First-principles data

With r2SCAN+rVV10, we obtain for Li2PtO6H6 (P-31m) a cell volume per atom of 6.6 Å³ per atom. With r2SCAN+rVV10, we obtain for ZrSnTe (P4/nmm) a cell volume per atom of 24.3 Å³ per atom. With AM05, we obtain for B2 YMg (Pm-3m) a cell volume per atom of 26.8 Å³ per atom. Experiment gives YMg (Pm-3m) a volume of 27.20 Å³/atom (diffraction). With r2SCAN+rVV10, we obtain for Cs2SrMgBi2 (Ibam) a cell volume per atom of 43.3 Å³ per atom. With HSE06+D3, we obtain for ZnAsO2Cl (P21) a cell volume per atom of 17.0 Å³ per atom. With r2SCAN+D4, we obtain for titanium ditelluride (R-3m) a cell volume per atom of 28.6 Å³ per atom. When TiTe2 (P-3m1) is measured, the volume is 26.76 Å³/atom (diffraction). With r2SCAN, we obtain for YPt3B (I4mm) a cell volume per atom of 15.8 Å³ per atom. Calculations on Li3MoO4(OH) (R3m) with r2SCAN+rVV10 yield a cell volume per atom of 13.9 Å³ per atom.